CaAg2SiSe4 (I222), Ca-site Eu (EuCa), optimal growth conditions for forming the defect
functional: r²SCAN+rVV10 with HSE06 band edges
defect formation energy with E_F halfway between the VBM and CBM: 0.00 eV

La3TiAl8 (R3m)
functional: DFT-r2SCAN
ω_p: 2.58 eV
r.m.s. Fermi speed: 3.36 ×10⁵ m/s
product of resistivity and mean free path: 27.1 ×10⁻¹⁶ Ω m²
lowest Drude plasma frequency: 2.41 eV
largest intraband plasma frequency: 2.66 eV
figure of merit ρλ along the optimal transport axis: 24.9 ×10⁻¹⁶ Ω m²

bismuth telluride (Fd-3m)
functional: r²SCAN+rVV10
formation energy per atom: 0.09 eV/atom
measured: Bi2Te3 (R-3m): formation enthalpy = -77.4 kJ/mol (298 K)

hexagonal cadmium selenide
functional: HISS
calculated minimum direct band gap: 1.967 eV
measured: band gap = 1.73 eV (wurtzite)

W3MoTe2Se6 (P3m1)
functional: r²SCAN+rVV10
shear elastic modulus: 36.2 GPa
Young modulus: 87.2 GPa
transverse contraction ratio: 0.20
density: 8.73 g/cm³
bulk modulus −V(∂P/∂V): 38.2 GPa
universal anisotropy factor A_U: 3.7

Hf2NbTc3 (P4/mmm)
functional: DFT-r2SCAN
intermediate-to-maximum principal plasma frequency ratio: 1
α_sol (flat surface): 40 %
daylight transmittance at a film thickness of 10 nm: 21 %
LSPR quality factor −ε′/ε″ (λ = 633 nm): 0.00
R(633 nm): 46 %
difference in %R between polarizations (λ = 633 nm): 0 points

intermetallic V2NbCu3 (P4/mmm)
functional: DFT-r2SCAN
mean atomic volume: 13.2 A^3/atom

zirconium oxide (Zr12O13) (Amm2)
functional: DFT-r2SCAN
density: 6.88 g/cm³
signed distance to the hull of all other phases (positive above): 30 meV/atom
E_coh: 7.18 eV/atom

lithium manganese chloride (Li3Mn2Cl7) (Cmc2_1)
functional: r²SCAN+U
n-type DOS effective mass: 5.6 m_0
conduction band effective density of states N_c at 300 K: 3.3e+20 cm^-3
spacing of the two lowest conduction bands in the spin channel of the CBM: 0.00 eV
m_h*: 8.2 m_0
DOS effective mass m*_DOS (holes): 5.9 m_0
effective density of states in the valence band at 300 K: 3.6e+20 cm^-3

Pd6AgAu (C2/m)
functional: DFT-r2SCAN
K_0: 168 GPa

calcium bromide iodide (P2_1/m)
functional: DFT-HSE06
calculated smallest direct gap: 4.87 eV
calculated band-gap energy (incl. SOC): 4.54 eV
calculated minimum direct band gap with spin-orbit coupling: 4.58 eV

intermetallic CrNi7 (P-6m2)
functional: DFT-r2SCAN
mean net atomic charge of Cr from Bader analysis: 0.80 e
mean net atomic charge of Ni from Bader analysis: -0.11 e

V4BS8 (F-43m), (111) surface
functional: DFT-r2SCAN
E_surf: 0.48 J/m^2

scandium rhodium zinc germanide (Sc3RhZn3Ge2) (P-62m)
functional: DFT-r2SCAN
DOS at the Fermi level: 0.47 per eV per atom

La3YAs4 (Cmmm)
functional: r²SCAN+rVV10
wavelength of the reflectance dip: 510 nm
minimum reflectance of the dip: 32 %

strontium silver antimonide (SrAg4Sb2) (R-3m), dilute Cu impurity
functional: DFT-r2SCAN
remark: it replaces Ag; with a chemical potential of 0.0 eV for the replaced atom
solution energy relative to the elemental solute: 0.22 eV

MgScAlO4 (R3m)
functional: DFT-r2SCAN
calculated smallest direct gap: 5.14 eV

technetium ruthenium rhodium boride (TcRu2RhB4) (P-6m2), spin-orbit: if heavy
functional: isotropic Eliashberg theory in r²SCAN
r2SCAN superconducting transition temperature from isotropic Eliashberg theory including any spin-orbit correction: 0.0 K

tungsten vanadium nitride (WV3N4) (Pmm2)
functional: DFT-HSE06
remark: doubtful: it includes the strain energy of another functional's geometry
formation energy per atom: -1.07 eV/atom

antifluorite rubidium oxide(110), 4.7 Å thick film
functional: HISS
VBM depth below vacuum: 2.81 eV

lithium bismuth niobium oxide (Li2BiNbO6) (R3)
functional: DFT-r2SCAN
net spin moment: 0.00 μB/atom

15R-zinc sulfide (R3m)
functional: optPBE-vdW
mean atomic volume: 20.4 A^3/atom
measured: volume = 19.85 Å³/atom (15-layer polytype, diffraction)

Mg2Se3O8 (C2/c)
functional: DFT-r2SCAN
shear elastic modulus: 28.5 GPa
Young modulus: 69.8 GPa
transverse contraction ratio: 0.22
density: 3.66 g/cm³
bulk modulus −V(∂P/∂V): 42.0 GPa
universal anisotropy factor A_U: 0.71

intermetallic Fe4Co3(101) (I4/mmm), 8.3 Å thick film
functional: optPBE-vdW
density of states within about 0.2 eV of the Fermi energy: 0.809 states/eV per atom
spin polarisation near the Fermi level: -62.45 %
largest local spin magnetic moment μ_spin: 2.940 μB

neodymium holmium sulfide (NdHo3S6) (P2_1/m)
functional: DFT-r2SCAN
electron effective mass: 0.72 m_0

In2SiSe3 (P-1)
functional: r²SCAN+SOC
valence-band spin splitting: 0.00 meV
VB spin-splitting coefficient α: 0.00 eV Å
conduction-band spin splitting: 0.00 meV
spin-splitting coefficient α for conduction electrons: 0.00 eV Å

Rb2BiMoO4(PO4) (Ibca)
functional: DFT-r2SCAN
mean atoms-in-molecules (AIM) basin volume for Rb: 27.0 Å^3
mean atoms-in-molecules (AIM) basin volume for Bi: 16.4 Å^3
mean atoms-in-molecules (AIM) basin volume for Mo: 11.7 Å^3
mean atoms-in-molecules (AIM) basin volume for P: 2.8 Å^3
mean atoms-in-molecules (AIM) basin volume for O: 17.5 Å^3

ZrCoBi(110) (F-43m) on a KNO3(11-20) (R3m) substrate
functional: r²SCAN+rVV10 with HSE06 band edges
valence band offset ΔE_v (positive if lower in KNO3): 3.99 eV
conduction band offset ΔE_c (positive if lower in KNO3): 0.230 eV

lead nickel protactinium sulfide (Pb2NiPaS5) (Cmc2_1)
functional: DFT-r2SCAN
electron effective mass along the c axis: 3.4 m_0
electron m* (∥ a): 6.8 m_0

PuTaO6 (C2/m)
functional: r²SCAN+U
electric field gradient V_zz at Ta: -1.43 ×10²¹ V/m²
EFG asymmetry (Ta): 0.39
magnitude of the Ta quadrupole coupling constant: 109 MHz
Ta NQR frequency ν_NQR (highest line): 23.0 MHz

scandium yttrium gallium nitride (Sc2Y2GaN5) (R-3m)
functional: optB88-vdW
formation energy per atom: -1.68 eV/atom

Mo2V2STe7 (P3m1)
functional: rVV10
density of states within about 0.4 eV of the Fermi energy: 0.452 states/eV per atom
spin polarisation near the Fermi level: -0.06 %
largest local spin magnetic moment μ_spin: 0.998 μB